Computed values

Q: What does r2SCAN give for RhPuF6 in R-3, No. 148?
A: The calculated least direct gap is 0.58 eV and the calculated band gap with spin-orbit coupling is 0.29 eV.

Task: estimate the HSE06 result for Rb2UOS3 in Immm, No. 71.
Answer: calculated least direct gap 1.69 eV, calculated band gap with spin-orbit coupling 1.33 eV and calculated least direct gap with spin-orbit coupling 1.33 eV

Task: estimate the r2SCAN+rVV10 result for Ba3LaInS6 in R-3c.
Answer: calculated least direct gap 2.81 eV

Task: estimate the HSE06 result for K2Na2ZnAs2 in R-3m, No. 166.
Answer: calculated least direct gap 1.29 eV and calculated band gap with spin-orbit coupling 1.21 eV

Task: estimate the HSE06 result for Ni3Mo2O8(TeO3) in C2/m, No. 12.
Answer: calculated least direct gap 3.90 eV and calculated band gap with spin-orbit coupling 3.84 eV

Task: estimate the HSE06 result for CsLiSe in P4/nmm, No. 129.
Answer: calculated least direct gap 3.28 eV, calculated band gap with spin-orbit coupling 3.14 eV and calculated least direct gap with spin-orbit coupling 3.14 eV

Task: estimate the HSE06 result for half-Heusler ZrCoSb in F-43m, No. 216.
Answer: calculated least direct gap 2.53 eV

Task: estimate the r2SCAN+U result for Fe2OF3 in Pmn21, No. 31.
Answer: calculated least direct gap 1.02 eV

Q: What does HSE06 give for Ca6MoO8 in Fm-3m, No. 225?
A: The calculated least direct gap is 1.87 eV and the calculated band gap with spin-orbit coupling is 1.79 eV.

Q: What does HSE06 give for MgMnGa4Se8 in P-4, No. 81?
A: The calculated least direct gap is 2.84 eV.

Q: What does r2SCAN+U give for MnReF6 in R-3, No. 148?
A: The calculated least direct gap is 3.61 eV and the calculated band gap with spin-orbit coupling is 2.24 eV.

Q: What does HSE06 give for C6H7N3 in P21/c, No. 14?
A: The calculated least direct gap is 4.23 eV and the calculated band gap with spin-orbit coupling is 4.22 eV.

Q: What does HSE06 give for Ba4Y3AgAl4O15 in P63mc?
A: The calculated least direct gap is 4.69 eV.

Task: estimate the r2SCAN+rVV10 result for C12H16N6O20Zn in P-1, No. 2.
Answer: calculated least direct gap 2.04 eV

Q: What does HSE06 give for chalcopyrite CuBS2?
A: The calculated least direct gap is 2.74 eV and the density is 4.06 g/cm³.
In experiments on it, the band gap is 3.61 eV (powder, UV-Vis diffuse reflectance).

Task: estimate the HSE06 result for AcVOSe2 in C2/m, No. 12.
Answer: calculated least direct gap 1.18 eV

Task: estimate the HSE06 result for Tl2CaCeSe4 in P2/m, No. 10.
Answer: calculated least direct gap 1.25 eV, calculated band gap with spin-orbit coupling 0.70 eV and calculated least direct gap with spin-orbit coupling 1.17 eV

Task: estimate the HSE06 result for ThNCl in P4/nmm, No. 129.
Answer: calculated least direct gap 3.92 eV

Q: What does HSE06 give for Cs6Po2Se in Immm, No. 71?
A: The calculated least direct gap is 2.34 eV, the calculated band gap with spin-orbit coupling is 1.77 eV and the calculated least direct gap with spin-orbit coupling is 1.85 eV.

Task: estimate the HSE06 result for Cs4InBr5 in I4, No. 79.
Answer: calculated least direct gap 4.05 eV and calculated band gap with spin-orbit coupling 3.97 eV

Q: What does HSE06 give for GeF4 in I-43m, No. 217?
A: The calculated least direct gap is 8.37 eV.

Task: estimate the HSE06 result for BiCmO2Cl2 in P4mm, No. 99.
Answer: calculated least direct gap 3.89 eV and calculated band gap with spin-orbit coupling 2.85 eV

Q: What does r2SCAN+rVV10 give for K2SeS3 in P21/c?
A: The calculated least direct gap is 2.34 eV.

Task: estimate the r2SCANh result for TiPoO4 in C2/c, No. 15.
Answer: calculated least direct gap 3.63 eV and density 7.56 g/cm³

Q: What does PBE0 give for cubic MnV2O4?
A: The calculated least direct gap is 3.48 eV.

Q: What does r2SCAN give for Rb2TlCd2F7 in I4/mmm?
A: The calculated least direct gap is 5.01 eV and the calculated band gap with spin-orbit coupling is 4.50 eV.

Q: What does HSE06 give for Cs3KCo2Br8 in P-3m1, No. 164?
A: The calculated least direct gap is 4.22 eV.

Task: estimate the HSE06 result for Rb2ZnTiS4 in Fddd.
Answer: calculated least direct gap 3.46 eV and calculated band gap with spin-orbit coupling 3.46 eV

Task: estimate the r2SCAN result for TlSiF5 in Imm2.
Answer: calculated least direct gap 6.25 eV and calculated band gap with spin-orbit coupling 5.52 eV

Q: What does HSE06 give for Ca2YAgS4 in P2/m, No. 10?
A: The calculated least direct gap is 2.43 eV and the calculated band gap with spin-orbit coupling is 1.95 eV.

Task: estimate the r2SCAN+rVV10 result for KAg2Cl3 in Cmcm, No. 63.
Answer: calculated least direct gap 2.49 eV

Q: What does HSE06 give for SrGaO2Cl in C2/m, No. 12?
A: The calculated least direct gap is 5.52 eV and the calculated band gap with spin-orbit coupling is 5.10 eV.